Within DFT (r2SCAN), LaHfPt<sub>2</sub>Al [I-4m2, tetragonal] is found to have an electron occupation of the 5d subshell per platinum atom of 8.9, an occupied Pt 5d band centre relative to E<sub>F</sub> of -3.97 eV, an electron occupation of the 3p subshell per aluminum atom of 2.3 and an occupied Al 3p band centre relative to E<sub>F</sub> of -3.07 eV.
Within r2SCAN+rVV10, In<sub>8</sub>As<sub>7</sub>P [F-43m, cubic] is found to have a mean atomic volume of 27.8 Å³ per atom.
CaB<sub>12</sub>C<sub>2</sub> [Imma, orthorhombic] was studied in DFT (r2SCAN), where its conduction-band density-of-states effective mass equals 0.53 m_e, its effective density of states at the conduction band edge at room temperature equals 9.8e+18 cm⁻³, its splitting between the lowest and second-lowest conduction bands equals 1.70 eV, its m<sub>h</sub>* equals 1.2 m_e, its m<sub>dh</sub>* equals 2.3 m_e and its 300 K effective density of valence-band states N<sub>V</sub> equals 8.8e+19 cm⁻³.
triclinic NbS<sub>3</sub> (at 300 kelvin) was studied in r2SCAN+rVV10, where its lattice thermal conductivity along the a axis within a single 100 nm grain equals 9.2 W/m-K, its κ<sub>L</sub> along b in a single 100 nm grain equals 12 W/m-K and its grain-interior phonon thermal conductivity parallel to c at 100 nm grain size equals 0.79 W/m-K.
Within r2SCAN+rVV10, In<sub>3</sub>Te<sub>2</sub> [P-3m1, trigonal] is found to have a modulus of rigidity of 7 GPa and an E-modulus of 20 GPa.
Within r2SCAN with HSE06's shift, Se<sub>0.53</sub>Ge<sub>0.39</sub>S<sub>0.08</sub> glass (remark: a learned potential made the glass) is found to have a refractive index (1550 nm) of 2.721.
Within r2SCAN+rVV10, ReHCl<sub>6</sub> [P-1, triclinic] is found to have a magnitude of the spin contribution to the rhenium magnetic moment in the presence of SOC of 1.08 Bohr magnetons.
Within hybrid DFT (HSE06), AgAlS<sub>2</sub> [Pna2<sub>1</sub>, orthorhombic] (uniaxial strain ∥ [001]: +1.5%) is found to have a mean atomic volume of 21.6 Å³ per atom. Experiment gives unstrained AgAlS2 (P3m1) a volume of 18.14 Å³/atom (diffraction).
N on S's site in MgCd4S5 [R3m] (site 3a at 0 0 0.35, in the growth that favours it most) was studied in r2SCAN+rVV10 with HSE06 band edges (remark: further charges may be stable), where its formation energy at the VBM for charge state +2 equals 2.89 eV, its formation energy at the VBM for charge state +1 equals 3.19 eV, its formation energy at the VBM for charge state 0 equals 3.32 eV and its formation energy at the VBM for charge state -1 equals 3.89 eV.
Bi2InS4Cl [C2/m] (at 300 K) was studied in r2SCAN+rVV10, where its κ<sub>L</sub> equals 1.3 W/m-K, its monoisotopic lattice thermal conductivity equals 1.3 W/m-K, its lattice thermal conductivity at a grain size of 100 nm equals 1.1 W/m-K, its phononic thermal diffusivity equals 0.77 mm²/s, its volumetric specific heat at constant volume equals 1.67 MJ/(m³ K) and its mode-heat-capacity-weighted average anharmonic linewidth as a percentage of frequency equals 4.2.
Within hybrid DFT (HSE06), Au on Si's site next to interstitial Li in diamond cubic Si [Fd-3m] (remark: another spin is within 0.1 eV) is found to have a μ<sub>spin</sub>(q = +1) of 3 Bohr magnetons and a μ<sub>spin</sub>(q = 0) of 2 Bohr magnetons.
Ca<sub>2</sub>MgRh<sub>2</sub>In<sub>3</sub> [Cm, monoclinic] was studied in DFT (r2SCAN), where its electron occupation of the 4d subshell per rhodium atom equals 8.7, its occupied Rh 4d band centre relative to E<sub>F</sub> equals -2.00 eV, its electron occupation of the 5s subshell per indium atom equals 1.3, its occupied In 5s band centre relative to E<sub>F</sub> equals -5.71 eV, its electron occupation of the 5p subshell per indium atom equals 2.5 and its occupied In 5p band centre relative to E<sub>F</sub> equals -2.49 eV.
YSc<sub>2</sub>Sb<sub>3</sub> [I4/mmm, tetragonal] was studied in r2SCAN+rVV10, where its NN Sc–Sb separation equals 2.91 Å and its NN Y–Sb separation equals 2.99 Å.
Within DFT (r2SCAN), V<sub>2</sub>ZnAl [P4/mmm, tetragonal] (remark: The state that began with all its spins parallel has lost its moments, and lies 146 meV per spin above this order in r2SCAN, which is far less than parallel spins do in the model. So its spins don't follow the model, and none of these values can be relied on) is found to have an AFM ordering temperature (T<sub>N</sub>) of 1560 K, a T<sub>MFA</sub> of 2010 K, a Curie–Weiss temperature of -1910 K, a magnon bandwidth W of 689 meV and a maximum magnon velocity v<sub>max</sub> of 200 km s⁻¹.
Within DFT (r2SCAN), YCoRh<sub>2</sub>B [P4/mmm, tetragonal] is found to have an electron occupation of the 2p subshell per boron atom of 2.5 and an occupied B 2p band centre relative to E<sub>F</sub> of -4.50 eV.
Within PBEsol+DMFT at 600 K with a fixed double counting, paramagnetic, Fe<sub>7</sub>Ni<sub>5</sub> [Cmmm, orthorhombic] is found to have an E<sub>g</sub> (DMFT, paramagnetic) of 0.0 eV, a largest DMFT instantaneous local moment m<sub>inst</sub> along the spin quantisation axis of 2.58 Bohr magnetons and a max. long-lived local moment m<sub>z</sub> (DMFT, PM phase) of 2.22 Bohr magnetons.